Calculated properties

MgO in P6$_{3}$/mmc; r2SCAN shifted to the HSE06 gap; n$_{∞}$ 1.69; electronic contribution to the dielectric constant 2.87; refractive index n (λ = 589 nm) 1.71; birefringence in the long-wavelength limit 0.004; birefringence at 589 nm 0.004; Abbe's number 63; vs experimental value: MgO (Fm-3m): refractive index 1.7 (at 2200 nm, 298 K); MgO (rocksalt, Fm-3m): electronic permittivity 2.95 (single crystal, 295 K, infrared reflectance)
NaLiFe2Si4O12 in C2; r2SCAN+U shifted to the HSE06 gap; n$_{∞}$ 1.75; electronic contribution to the dielectric constant 3.05; refractive index n (λ = 589 nm) 1.78; birefringence in the long-wavelength limit 0.032; birefringence at 589 nm 0.041; Abbe's number 30
NpSCl in Pmmn; r2SCAN+rVV10 shifted to the HSE06 gap; n$_{∞}$ 2.25; electronic contribution to the dielectric constant 5.06; refractive index n (λ = 589 nm) 2.35; birefringence in the long-wavelength limit 0.085; birefringence at 589 nm 0.117; Abbe's number 14
BiMgBaH in P3m1; r2SCAN shifted to the HSE06 gap + SOC; n$_{∞}$ 3.02; electronic contribution to the dielectric constant 9.09; refractive index n (λ = 589 nm) 3.93; birefringence in the long-wavelength limit 0.255; birefringence at 589 nm 0.546; absorption threshold for vertical transitions at α = 1 μm⁻¹ 1.85 eV
CoK$_{6}$F$_{8}$ in R$\bar{3}$m; r2SCAN+U shifted to the HSE06 gap; n$_{∞}$ 1.40; electronic contribution to the dielectric constant 1.95; refractive index n (λ = 589 nm) 1.40; Abbe's number 81; absorption threshold for vertical transitions at α = 1 μm⁻¹ 6.44 eV; computed onset energy in excess of the band gap E$_{g}$ 1.83 eV
Fr2SeI4 in I4/mmm; r2SCAN+rVV10 shifted to the HSE06 gap; n$_{∞}$ 2.12; electronic contribution to the dielectric constant 4.48; refractive index n (λ = 589 nm) 2.33; birefringence in the long-wavelength limit 0.563; birefringence at 589 nm 0.805; absorption threshold for vertical transitions at α = 1 μm⁻¹ 2.94 eV
Ca$_{6}$SeS$_{5}$ in C2/m; r2SCAN shifted to the HSE06 gap; n$_{∞}$ 2.15; electronic contribution to the dielectric constant 4.60; refractive index n (λ = 589 nm) 2.23; birefringence in the long-wavelength limit 0.000; birefringence at 589 nm 0.000; Abbe's number 19
CrMgSi$_{2}$O$_{6}$ in C2/c; r2SCAN+U shifted to the HSE06 gap; n$_{∞}$ 1.67; electronic contribution to the dielectric constant 2.79; refractive index n (λ = 589 nm) 1.69; birefringence in the long-wavelength limit 0.048; birefringence at 589 nm 0.051; Abbe's number 64
C$_{14}$H$_{20}$Se$_{4}$ in P2$_{1}$/c; r2SCAN+rVV10 shifted to the HSE06 gap; n$_{∞}$ 1.87; electronic contribution to the dielectric constant 3.50; refractive index n (λ = 589 nm) 1.92; birefringence in the long-wavelength limit 0.285; birefringence at 589 nm 0.331; Abbe's number 22
Ce$_{2}$CN$_{3}$Br in Cmmm; r2SCAN shifted to the HSE06 gap; n$_{∞}$ 2.31; electronic contribution to the dielectric constant 5.35; refractive index n (λ = 589 nm) 2.83; birefringence in the long-wavelength limit 0.149; birefringence at 589 nm 0.700; absorption threshold for vertical transitions at α = 1 μm⁻¹ 1.99 eV
Cu$_{2}$BiRbCl$_{6}$ in R$\bar{3}$; r2SCAN+rVV10 shifted to the HSE06 gap; n$_{∞}$ 1.86; electronic contribution to the dielectric constant 3.46; refractive index n (λ = 589 nm) 1.93; birefringence in the long-wavelength limit 0.143; birefringence at 589 nm 0.179; Abbe's number 15
PbAsF5 in P1; r2SCAN shifted to the HSE06 gap + SOC; n$_{∞}$ 1.75; electronic contribution to the dielectric constant 3.05; refractive index n (λ = 589 nm) 1.78; birefringence in the long-wavelength limit 0.070; birefringence at 589 nm 0.078; Abbe's number 35